DFT results

Li2BiSbS2Cl4 [No. 38]; rev-vdW-DF2 (remark: doubtful: two programs disagree under rev-vdW-DF2); atomic volume: 21.6 Å³/atom
CdZnSeTe [No. 25], +1% equibiaxial strain in (001); PET-MAD-S 1.6 (machine-learned potential); atomic volume: 28.8 Å³/atom
rhombohedral Bi2Se3 [R-3m], +3% uniaxial strain along [1-100]; PET-OMat-S+D3(BJ) (machine-learned potential); atomic volume: 28.6 Å³/atom; vs expt.: unstrained Bi2Se3 (R-3m): volume = 28.38 Å³/atom (diffraction)
corundum-type vanadium sesquioxide [No. 167]; PBEsol (remark: doubtful); atomic volume: 9.4 Å³/atom; vs expt.: volume = 9.86 Å³/atom (diffraction)
MnCr3(PO4)6 [P1]; r2SCAN+U; atomic volume: 12.1 Å³/atom
Zr6C3N2 [No. 12]; r²SCAN; atomic volume: 13.9 Å³/atom
Nb3Au [Pm-3n]; r²SCAN; atomic volume: 17.8 Å³/atom; vs expt.: volume = 17.66 Å³/atom (diffraction)
Li3YSc2S3Te3 [P31m]; PET-MAD-S 1.6 (machine-learned potential); atomic volume: 24.8 Å³/atom
Ti3V2Ge3 [No. 193]; r²SCAN; atomic volume: 15.1 Å³/atom
TlAlPAs [No. 160]; MS1; atomic volume: 25.3 Å³/atom
NaGaSi2O6 clinopyroxene; r²SCAN; atomic volume: 10.4 Å³/atom; vs expt.: volume = 10.43 Å³/atom (295 K, diffraction)
Gd2YMg3Rh2Cu [No. 38]; r²SCAN; atomic volume: 20.9 Å³/atom
SmInTeSe [R3m]; PBEsol; atomic volume: 30.0 Å³/atom
LiCuInGaTe4 [No. 82]; GAM; atomic volume: 32.9 Å³/atom
C13H13ClFNO6 [No. 4]; r2SCAN+rVV10; atomic volume: 9.8 Å³/atom
InGa7Te2Se6 [No. 156]; PET-OMat-S+D3(BJ) (machine-learned potential); atomic volume: 26.4 Å³/atom
RbCu2OsCl8 [No. 2]; r2SCAN+rVV10; atomic volume: 25.0 Å³/atom
Mn3FeC4 [No. 25]; PBEsol; atomic volume: 9.1 Å³/atom
Sn6Si5Ge [No. 8]; MACE-MPA-0 (machine-learned potential); atomic volume: 27.4 Å³/atom
Mn3Co4Ge [No. 139]; r²SCAN; atomic volume: 11.5 Å³/atom
LaO2 [No. 38]; MACE-MPA-0 (machine-learned potential); atomic volume: 15.7 Å³/atom
LaSi3 [No. 63]; r²SCAN; atomic volume: 21.5 Å³/atom
CsPrP4O12 [No. 14]; r2SCAN0; atomic volume: 14.3 Å³/atom; vs expt.: volume = 14.28 Å³/atom (298 K, diffraction)
La2PbI2 [No. 166]; r2SCAN+D3(BJ); atomic volume: 40.6 Å³/atom